First-principles data

1. KNaP3 (No. 69): DFT-HSE06 theoretical bandgap 1.0 eV
2. In4PAsSb2 (Cm): DFT-HSE06 theoretical bandgap 0.0 eV
3. BiSbSe3 (No. 11): DFT-PBEsol theoretical bandgap 0.3 eV
4. Cs2LiCl3 (No. 15): DFT-HSE06 theoretical bandgap 6.5 eV
5. C3H12BN (No. 160), at 3 GPa: DD-RSH-CAM theoretical bandgap 10.3 eV
6. La3Cu3Sb4 (No. 220), +0.75% equibiaxial strain in (110): TASK theoretical bandgap 0.6 eV
7. CuAlSnSe4 (No. 82): DFT-HSE06 theoretical bandgap 1.6 eV [experiment: CuAlSnSe4 (tetragonal): band gap 1.9 eV]
8. CuFeAu2O6 (No. 15): DFT-HSE06 theoretical bandgap 1.2 eV
9. Sc2Rh5Sb (No. 55): DFT-r2SCAN theoretical bandgap 0.0 eV
10. KLiSiAs2 (C2/m): DFT-HSE06 theoretical bandgap 0.6 eV
11. Y2Co2Ni15 (No. 166): DFT-r2SCAN theoretical bandgap 0.0 eV
12. ordered Zn0.5Hg0.5O (No. 15), -4.5% equibiaxial strain in (001): DFT-PBEsol theoretical bandgap 0.9 eV
13. NiCo2HfO6 (No. 146), +2.4% equibiaxial strain in (0001): AM05 theoretical bandgap 0.2 eV
14. Bi3Te2S (No. 164): r2SCAN+rVV10 theoretical bandgap 0.0 eV
15. FeTiO3 (No. 1): DFT-HSE06 theoretical bandgap 2.5 eV
16. MgHg2Zn3S6 (No. 25), at 2 GPa: DD-RSH-CAM theoretical bandgap 2.4 eV
17. scheelite-type CaMoO4 (No. 88): DFT-r2SCAN theoretical bandgap 3.8 eV [experiment: band gap 4.76 eV (single crystal, optical absorption edge)]
18. Na2Ra2UO2S4 (No. 2): DFT-HSE06 theoretical bandgap 2.6 eV
19. Mg2UMoO6 (No. 146): r2SCAN+U theoretical bandgap 2.4 eV
20. Cu2Al5, (101) film, approx. thickness 8 Å, Co instead of the outermost Cu: DFT-HSE06 theoretical bandgap 0.0 eV
21. MgTi5N6 (C2/m): HSE12s theoretical bandgap 0.0 eV
22. TlBa2YF8 (No. 119): DFT-HSE06 theoretical bandgap 5.8 eV
23. Ho5V2O12 (No. 2): r2SCAN+U (remark: 4f levels left out) theoretical bandgap 1.1 eV
24. BaZn2Sn2 (No. 129): DFT-r2SCAN theoretical bandgap 0.0 eV